crystal, symmetry, case, theory, remark, result, observed
PbZrS3, Pnma, -, r²SCAN, -, theoretical density 5.32 g/cm3; signed distance to the hull of all other phases (positive above) -17 meV/atom; atomization energy per atom 4.83 eV atom⁻¹, -
gamma-GeSe, #186, -, r²SCAN+D4, -, theoretical density 5.26 g/cm3; signed distance to the hull of all other phases (positive above) -9 meV/atom, GeSe (Pnma): density = 5.6 g/cm³
In2AlAs3, I-4m2, -, LDA, -, calculated smallest valence-to-conduction band gap at the same k-point 0.268 eV, -
CaUTe2, P4/mmm, -, PBE, -, enthalpy of formation -0.84 eV atom⁻¹, -
Ba₂TiGeO₆, #225, -, G0W0@r²SCAN, -, "calculated Eg (G0W0, target gap for shifting the spectrum) 4.43 eV; calculated G0W0 band gap 4.43 eV", -
MgPtSe, #216, -, r²SCAN, -, enthalpy of formation -0.62 eV atom⁻¹, -
BiMgO₂Cl, #63, -, G0W0 with spin-orbit coupling, -, calculated band gap 4.96 eV, -
SrRh₂Sb₂, #139, -, r²SCAN+rVV10, -, atomic volume 22.5 Å³ per atom, -
KVTeO6, P3, -, r²SCAN, -, net spin moment 0.00 μ_B/atom, -
CaF2-type CoSi₂, -, P = 20 GPa, PBEsol, -, atomic volume 11.5 Å³ per atom, CoSi2 (Fm-3m) at ambient pressure: volume = 12.87 Å³/atom (diffraction)
IrB₂, #194, -, r²SCAN, -, bulk modulus 295 GPa, -
zincblende ZnO, -, (001)-plane biaxial strain: +0.75%, PBEsol, -, bulk modulus 145 GPa, "unstrained ZnO (wurtzite, P63mc): bulk modulus = 139.4 GPa"
WC-type NbN, P-6m2, +1% uniaxial strain along [11-20], PBE, -, "near-Fermi-level density of states (DOS, window half-width ≈ 0.2 eV) 0.116 states/eV per atom; energy difference ΔE with respect to the unstrained lattice 1.637 meV/atom; applied uniaxial stress (σ > 0 for tension) 4.767 GPa", -
ordered Sr₀.₅Ca₀.₅Si₂, #164, -, r²SCAN, -, enthalpy of formation -0.41 eV atom⁻¹, -
SnGe3Te4, Pm, -3% biaxial strain in the (001) plane, LAK, doubtful, "near-Fermi-level density of states (DOS, window half-width ≈ 0.2 eV) 0.069 states/eV per atom", -
alpha-quartz SiO2, P3221, -, PBE, -, bulk modulus 32 GPa, "bulk modulus = 36.5 GPa (quartz, isotropic polycrystalline average)"